Q: What does r2SCAN+U+rVV10 give for K3Mn2GeCl9 (space group P-3m1)?
A: The volume per atom is 26 A^3/atom.

Q: What does GGA-PBEsol give for Sb7O5F11 (space group C2)?
A: The volume per atom is 15 A^3/atom.

Q: What does r2SCAN+rVV10 give for MgCdIn2Cl6 (space group P4mm)?
A: The volume per atom is 26 A^3/atom.

Measurements on Ba2CaB6O12 (R-3) find a volume of 12.48 Å³/atom (diffraction).
Q: What does r²SCAN give for Ba2CaB6O12 (space group R-3)?
A: The volume per atom is 12 A^3/atom.

Q: What does r²SCAN give for Sr5Mo3O12 (space group P21/c)?
A: The volume per atom is 14 A^3/atom.

Q: What does HISS+SOC give for Ta2GaC MAX phase (biaxially strained by +2.4% in the (0001) plane)?
A: The volume per atom is 14 A^3/atom.

Q: What does r2SCAN+rVV10 give for Y4Mg4ON2Se5BrF (space group P-1)?
A: The volume per atom is 19 A^3/atom.

Q: What does GGA-PBEsol give for SnSiN2 (space group Ima2) (at 20 GPa)?
A: The volume per atom is 11 A^3/atom.

Task: estimate the r²SCAN result for Ca2MgZnN (space group P4/mmm).
Answer: volume per atom 20 A^3/atom

Q: What does r2SCAN+rVV10 give for K2NdTmS4 (space group P2/m)?
A: The volume per atom is 26 A^3/atom.

Q: What does r²SCAN give for NbCrRu (space group Amm2)?
A: The volume per atom is 15 A^3/atom.

Task: estimate the GGA-PBEsol result for BeZnSeTe (space group R3m).
Answer: volume per atom 22 A^3/atom

Task: estimate the r²SCAN result for Cr2MoRh9 (space group P-3m1).
Answer: volume per atom 14 A^3/atom

Task: estimate the HSE result for ordered Mg0.9375Cd0.0625O (space group Im-3m).
Answer: volume per atom 10 A^3/atom

Task: estimate the r²SCAN result for Hf2ZrO (space group Cc).
Answer: volume per atom 17 A^3/atom

Q: What does rev-vdW-DF2 give for TaMo3Se8 (space group Imm2)?
A: The volume per atom is 21 A^3/atom.

Task: estimate the HSE result for Sr3(AsO4)2 (space group R-3m).
Answer: volume per atom 14 A^3/atom

In the lab, NaAsSe2 (Pc) shows a volume of 25.47 Å³/atom (100 K, diffraction).
Q: What does vdW-DF-cx give for NaAsSe2 (space group R-3m)?
A: The volume per atom is 24 A^3/atom.

Q: What does HSE give for Cu2TlAlS4 (space group I-42m)?
A: The volume per atom is 20 A^3/atom.

In experiments on Pt (Fm-3m), the volume is 15.09 Å³/atom (diffraction).
Task: estimate the r²SCAN result for face-centered cubic Pt.
Answer: volume per atom 15 A^3/atom

Task: estimate the r²SCAN result for Ti2Mn2Ir2GaAl (space group C222).
Answer: volume per atom 14 A^3/atom

Task: estimate the r2SCAN+rVV10 result for Cs2Li2HfSe4 (space group C222).
Answer: volume per atom 31 A^3/atom

Task: estimate the r²SCAN result for PdCuC (space group Cmcm).
Answer: volume per atom 12 A^3/atom

Task: estimate the HSE result for KCaIrH6 (space group F-43m).
Answer: volume per atom 12 A^3/atom

Task: estimate the r²SCAN result for MgSc2MoO6 (space group R3).
Answer: volume per atom 11 A^3/atom

Q: What does r2SCAN+rVV10 give for CoBe3 (space group Fm-3m)?
A: The volume per atom is 8 A^3/atom.

Task: estimate the HSE result for CuPt2TiO7 (space group P-1).
Answer: volume per atom 11 A^3/atom

Q: What does r²SCAN give for TiMoGaC (space group P-3m1)?
A: The volume per atom is 13 A^3/atom.

Q: What does LDA give for CuTlTe2 (space group I-42d)?
A: The volume per atom is 30 A^3/atom.

Task: estimate the GGA-PBEsol result for Pb6STe5 (space group C2/m) (biaxially strained by -1% in the (010) plane).
Answer: volume per atom 31 A^3/atom

Q: What does r2SCAN+rVV10 give for Sc2SbTe5 (space group P2/m)?
A: The volume per atom is 31 A^3/atom.

Q: What does MACE-MPA-0 (machine-learned potential) give for Zr4RhCo3 (space group P4/mmm)?
A: The volume per atom is 17 A^3/atom.